Simulation summary

RbY2AsS2 (P-3m1) | r²SCAN | mean atomic volume 27 Å3/atom
KIF6 (R-3) | r²SCAN | mean atomic volume 16 Å3/atom
FeCo2Pt5 (Imma) | EAM (force field) | mean atomic volume 13 Å3/atom
Au2HgSiS3Te (Cm) | B3PW91 | mean atomic volume 27 Å3/atom
InAl4As4Sb (R3m), +1% biaxial strain in the (0001) plane | r²SCAN | mean atomic volume 26 Å3/atom
1T-VSe2 (P-3m1) | rVV10 | mean atomic volume 21 Å3/atom
ScZrAs2 (I41/amd) | r²SCAN | mean atomic volume 20 Å3/atom
CsCl-type CaO | GGA-PBEsol | mean atomic volume 12 Å3/atom [lab value: CaO (Fm-3m): volume = 13.94 Å³/atom (298 K, diffraction)]